Calculated properties

AlAsGa<sub>2</sub>P<sub>2</sub> in P3m1 by AM05 => orientationally averaged effective hole mass (harmonic average) 0.222 m0
calcium carbodiimide in R-3m, biaxial ε<sub>∥</sub> = +0.8%, (0001) plane by r2SCAN => lattice constant a 3.718 Å, unit-cell edge length c 14.77 Å, ρ<sub>calc</sub> 2.257 g/cm^3, mean nearest-neighbour distance 1.542 Å, shortest Ca–X distance (X in the first shell) 2.474 Å, longest Ca–neighbour distance in the first coordination sphere 2.474 Å; vs measured: unstrained CaCN2 (R-3m): a = 3.701, c = 14.714 Å (diffraction); unstrained CaCN2 (hexagonal, R-3m): density 2.29 g/cm³ (298 K)